{"formula": "fluorite-type lutetium dihydride", "sg": "Fm-3m, cubic", "case": "ε_biax = +0.75% in the (001) plane", "xc": "r2SCAN", "remark": "without LO-TO splitting", "highest zone-center phonon [cm⁻¹]": 1216, "experimental value": "unstrained LuH2 (Fm-3m): highest zone-centre phonon 1200 cm⁻¹ (powder, Raman spectroscopy)"}